Ga2 Ir1 Th3 Zn3 [#189]; r²SCAN; formation energy from the elements -0.59 eV per atom
fluorite-type SrCl2 [Fm-3m]; GGA-PBEsol; average volume per atom 27.6 A^3/atom [expt.: volume 28.23 Å³/atom (diffraction)]